DFT results

crystal & symmetry & case & functional & remark & electronic heat capacity coefficient γ [mJ/(mol K²)] & measured \\
\hline
ZnAu2PdY4 & R-3m & +2% strain along [11-20], no Poisson relaxation & PBEsol+DMFT & - & 9.864 & - \\
Zn2Au2PdNi3 & Fmmm & - & PBEsol+DMFT & - & 45.312 & - \\
PdCoTi4 & P4/mmm & - & PBEsol+DMFT & - & 17.910 & - \\
C54 TiSi2 & Fddd & - & PBEsol+DMFT & - & 2.901 & Sommerfeld coefficient = 3.36 mJ/(mol K²) (from 1.6 to 22 K, from the heat capacity, on a single crystal) \\
FeB2 & R-3m & - & PBEsol+DMFT & - & 5.160 & - \\
SnIn2Rh2 & P-3m1 & -1.5% equibiaxial strain in (0001) & PBEsol+DMFT & - & 5.020 & - \\
PtMo2VTe8 & P2/m & - & PBEsol+DMFT & - & 54.11 & - \\
Ni2ZnCa2 & C2/m & - & PBEsol+DMFT & - & 7.425 & - \\
V & Im-3m & - & PBEsol+DMFT & - & 5.606 & Sommerfeld coefficient = 9.8 mJ/(mol K²) (bcc) \\
Nb2CrFe3 & P63/mmc & (10-10) surface, 4.2 Å film & PBEsol+DMFT & - & 51.510 & - \\
AlCo2Nd2 & Immm & at p = 5 GPa & PBEsol+DMFT & - & 10.375 & - \\
PtRuW2 & Pmmm & - & PBEsol+DMFT & - & 5.072 & - \\
Ir6CrV & P4/mmm & - & PBEsol+DMFT & - & 34.104 & - \\
ZnNiSc2 & Cmmm & - & PBEsol+DMFT & - & 6.288 & - \\
Co5Cr & P1 & - & PBEsol+DMFT & - & 45.954 & - \\
Co2AsTe2 & - & sheet, bilayer, parallel stacking, Te over Te & PBEsol+DMFT & - & 7.950 & - \\
cubic VPbO3 & - & - & PBEsol+DMFT & - & 8.045 & - \\
Al2Fe3Si & P6_3/mmc & - & PBEsol+DMFT & - & 98.04 & - \\
Ag4V3 & Fmmm & - & PBEsol+DMFT & doubtful: the cells may differ in a second way, such as a distortion that only some of them made, so their differences needn't come from the stated change & 32.186 & - \\
BaPd2InGe & P4/nmm & (100) surface, 4.5 Å film & PBEsol+DMFT & - & 5.625 & - \\
Pt2FeV & P4/mmm & - & PBEsol+DMFT & - & 26.312 & - \\
TiVAs2 & Pmc2_1 & constrained to the VCrAs2 lattice & PBEsol+DMFT & - & 9.384 & - \\
NbAs & I4_1md & - & PBEsol+DMFT & - & 0.350 & Sommerfeld coefficient = 0.09 mJ/(mol K²) (below 7 K, by thermal relaxation calorimetry, on three single crystals together) \\
NiIn2Co5 & R3m & +1% equibiaxial strain in (10-10) & PBEsol+DMFT & - & 154.88 & - \\